Crystal & Symmetry & System & Theory & Remark & Result & experiment \\
\hline
Ba₃Al₂Ge₂ & Immm, no. 71 & - & r2SCAN & - & volume per atom 32.1 Å³ per atom & - \\
alpha-quartz GeO2 & P3121 & vacancy of O next to interstitial H & PBE0 & v_O–H_i(+3) may not be converged & transition level ε(+3/+1) measured from the VBM 2.38 eV & - \\
Mg2Rh5GaB2 & P4/mbm & holes & r2SCAN + SOC & The undoped crystal's own electrons and holes change the coefficient by 10 μV/K or more up to 10²¹ per cm³ at 300 K, up to 10²¹ at 600 K and up to 10²¹ at 900 K, and the second set's often at heavier doping and lower temperature too. Those values hang on the overlap, and on giving electrons and holes the same relaxation time. r2SCAN can close a real gap & Seebeck coefficient S at T = 900 K and doping concentration 1e+18 cm⁻³ 25 μV/K; Seebeck coefficient S at T = 900 K and doping concentration 1e+19 cm⁻³ 25 μV/K; Seebeck coefficient S at T = 900 K and doping concentration 1e+20 cm⁻³ 25 μV/K; Seebeck coefficient S at T = 900 K and doping concentration 1e+21 cm⁻³ 22 μV/K & - \\
ordered Sc₀.₅Ga₀.₅N & P3m1, no. 156 & at 3 GPa & GLLB-SC & - & electron effective mass 0.24 m_e & - \\
NaN₃ & P4/mmm, no. 123 & - & PBEsol & - & calculated energy band gap 2.63 eV & - \\
rocksalt CdSe & - & at 1 GPa & vdW-DF3-opt1 & - & volume per atom 22.4 Å³ per atom & CdSe (P63mc) at ambient pressure: volume 28.05 Å³/atom (diffraction) \\
LaInO₃ & P6₃/mmc, no. 194 & - & PBEsol & - & volume per atom 15.5 Å³ per atom & LaInO3 (Pnma): volume 13.97 Å³/atom (295 K, diffraction) \\
FeSi-type ZrSb & - & - & r2SCAN & - & 4d-projected local density of states at the Fermi level per eV per zirconium atom 0.69; 5s-projected local density of states at the Fermi level per eV per antimony atom 0.014; 5p-projected local density of states at the Fermi level per eV per antimony atom 0.13 & - \\
MgY₂Rh₂ & Immm, no. 71 & at 1.5 GPa & optB88-vdW & - & density of electronic states g(E) within roughly 0.2 eV on either side of the Fermi level 0.565 states/eV per atom & - \\
Au₂ZnCl₄ & I4̄2m, no. 121 & - & LDA & doubtful & relative permittivity εr (electronic contribution, averaged over directions) 4.971; static refractive index n(0) averaged over directions 2.230 & - \\
Mg₅Sb₃ & Cm, no. 8 & - & r2SCAN+rVV10 & - & E_above_hull 113 meV atom⁻¹; E_coh 2.53 eV atom⁻¹; D_calc 3.67 g/cc; heat of formation with spin-orbit effects included -0.348 eV atom⁻¹ & - \\
Mn₃VCl₈ & R3̄m, no. 166 & - & HSE06 & - & calculated energy band gap 3.86 eV & - \\